| crystal | space group | system | expt. | functional | remark | result |
|---|---|---|---|---|---|---|
| Ce1 K3 Se6 Y2 | C2/m | - | - | r2SCAN+rVV10 | - | average on-site force constant of K 37 N/m; average on-site force constant of Ce 125 N/m; average on-site force constant of Y 115 N/m; average on-site force constant of Se 84 N/m |
| La2 Ru1 Zn3 | R-3m | - | - | r²SCAN | - | occupation n_3d per Zn atom 9.9; DOS-weighted average of E − E$_{F}$ over occupied Zn 3d states -7.21 eV |
| ordered Ge$_{0.3125}$Si$_{0.6875}$ | P1 | Ga$_{Ge}$, site 1a at 0.49 0.43 0.69, in the growth that favours it most | - | r2SCAN with HSE06 band edges | - | defect formation energy at mid-gap 0.16 eV |
| Ca2LaFe3O8 | Pmc21 | - | - | r2SCAN+U | - | elastic modulus c$_{44}$ 58.9 GPa; elastic modulus c$_{55}$ 72.0 GPa; elastic modulus c$_{66}$ 74.6 GPa |
| Cl6 K1 Rb2 U1 | C2/m | - | - | HSE06 | - | calculated E$_{g}$^dir 2.82 eV |
| AgInGa4Te8 | C2 | - | - | r2SCAN+rVV10 and r2SCAN | - | longitudinal piezoelectric e constant maximised over direction 0.08 C/m²; largest longitudinal piezoelectric charge coefficient 1.7 pC/N; largest shear piezoelectric modulus d 4.1 pC/N; abs(d$_{h}$) 0.1 pC/N; maximum longitudinal piezoelectric voltage coefficient g$_{33}$* 15.0 mV m/N; maximum piezoelectric coupling k² for the thickness mode 0.1 % |
| Co5 Fe1 | Cmmm | on the lattice of Cu5Fe | - | r2SCAN+rVV10 | - | net spin moment 2.0 Bohr magnetons per atom |
| Ga1 Ho1 O3 | Pnma | - | - | r²SCAN | 4f moments left out | net spin moment 0.0 Bohr magnetons per atom |
| lithium hydrogen tartrate (C$_{4}$H$_{5}$LiO$_{6}$) | P2$_{1}$ | - | - | r2SCAN+rVV10 | - | Pugh's ratio B/G 2.18; longitudinal sound velocity v$_{L}$ 5.02 km s⁻¹; transverse acoustic velocity 2.67 km s⁻¹; v$_{m}$ 2.99 km s⁻¹; Debye temperature θ$_{D}$ 426 K; minimal lattice thermal conductivity (k$_{min}$) 1.3 W/(m·K) |
| Ba3SrAg4 | Pm | - | - | r²SCAN | - | elastic modulus c$_{11}$ 33.3 GPa; elastic modulus c$_{12}$ 19.2 GPa; elastic modulus c$_{13}$ 15.8 GPa; elastic modulus c$_{22}$ 43.5 GPa; elastic modulus c$_{23}$ 20.7 GPa; elastic modulus c$_{33}$ 38.5 GPa |
| YCo12B6 | R-3m | neutral Y vacancy, Y-rich | - | r²SCAN | - | ΔE$_{f}$ without atomic relaxation 5.70 eV; change in total magnetic moment 3.1 μ_B |
| Ti4Nb3Rh | Pmmm | - | - | r²SCAN | - | Bader partial charge averaged over Ti sites 0.94 e; Bader partial charge averaged over Nb sites -0.64 e; Bader partial charge averaged over Rh sites -1.83 e |
| Ge1 Zn8 | I4/mmm | - | - | HSE12 | - | calculated band gap 0.0 eV |
| As1 Co2 Sn1 | P2$_{1}$/c | - | - | r²SCAN | - | largest sphere-integrated spin magnetic moment 0.58 μ_B |
| Sb2STe2 | P2/m | +2% uniaxial strain along [010] | - | HLE17 | - | optical transition energy (median) 2.037 eV |
| C$_{11}$H$_{19}$NO$_{4}$ | P1 | - | - | r2SCAN+rVV10 | - | energy above the hull (EAH) 112 meV atom⁻¹; cohesive energy 4.53 eV/atom; density 1.33 g/cm³ |
| S1 Sc1 Se1 | P-1 | - | - | r²SCAN | - | Se–Se nearest-neighbor distance 2.39 Å; nearest-neighbour bond length d(Sc–S) 2.52 Å |
| Co2 I1 Pr2 | P6$_{3}$/mmc | - | - | r²SCAN | - | volume 26 Å3/atom |
| SrCa2N | R-3m | - | - | r2SCAN+rVV10 | - | volume 30 Å3/atom |
| Mo1 Pt2 | I4/mmm | - | - | r²SCAN | - | average QTAIM atomic volume of Mo 12.4 Å^3; average QTAIM atomic volume of Pt 16.6 Å^3 |
| Pnma NaMgF3(010) on I41/a SrWO4(001) | - | - | - | r2SCAN+rVV10 with HSE06 band edges | - | hole barrier from the film into the substrate -1.38 eV; electron barrier from the substrate into the film 2.28 eV |
| indium phosphide (InP) | - | - | formation enthalpy -88.7 kJ/mol, or -0.46 eV/atom (298 K) | r2SCAN+rVV10 | - | enthalpy of formation -0.4 eV/atom |
| O7 Ti2 V2 | C2/m | - | - | r2SCAN+U | - | size of the V NMR quadrupolar coupling C$_{Q}$ 4.69 MHz; highest NQR transition frequency for V 0.963 MHz |
| B4 Fe1 V1 | P6/mmm | - | - | r²SCAN | - | B–B nearest-neighbor distance 1.72 Å; nearest-neighbour bond length d(Fe–B) 2.27 Å; nearest-neighbour bond length d(V–B) 2.29 Å |
| O5 Ru1 Ta1 | Cc | - | - | r²SCAN | - | enthalpy of formation -2.0 eV/atom |
| Ag4 Mn1 Te4 | I-42m | - | - | r2SCAN+rVV10 | - | density of states at the Fermi level 0.53 per eV per atom |
| Ba1 Ni1 O5 Y2 | Immm | - | volume 13.65 Å³/atom (diffraction) | r2SCAN+U | - | volume 14 Å3/atom |
| ordered Zn$_{0.8}$Hg$_{0.2}$Te | R3m | - | - | PBEsol | without LO-TO splitting | highest Γ-point phonon frequency 195 cm^-1 |
| Ni6 O8 Si1 | Fm-3m | (100) face | - | r²SCAN | - | surface energy per unit area 1.1 J m⁻² |
| Au3 In2 Pd3 | Pmmm | -0.5% uniaxial strain along [001] | - | r²SCAN | - | a 4.132 Å; b-axis lattice constant 4.149 Å; c lattice constant 7.966 Å; density 13.86 g/cm³; average nearest-neighbor distance ⟨d$_{NN}$⟩ 2.846 Å; shortest Pd–X distance (X in the first shell) 2.820 Å |
| bismuth oxyselenide (Bi$_{2}$O$_{2}$Se) | I4/mmm | - | - | DD-RSH-CAM | - | calculated band gap 1.1 eV |
| CuPt-ordered GaAs$_{0.5}$P$_{0.5}$ | - | electron transport | - | r2SCAN+SOC | - | peak thermoelectric power factor per relaxation time at 300 K for a thermopower magnitude of 100 μV/K or more 14 ×10¹⁰ W/(m K² s); peak thermoelectric power factor per relaxation time at 600 K for a thermopower magnitude of 100 μV/K or more 70 ×10¹⁰ W/(m K² s) |